compound, source, conventional cell volume [Å³]
"ZrC (cubic, Fm-3m, Z = 4, 298 K)", lab-measured, 103.6
"K2V3P4O17 (Pna21, Z = 4, diffraction)", lab-measured, 1441
"LiAuF6 (R-3, hexagonal axes, 24 atoms per cell)", lab-measured, 296.1
"Fe0.25Ni0.25Pt0.5 (alloy, L1_0, P4/mmm, 4 atoms per cell)", lab-measured, 53.83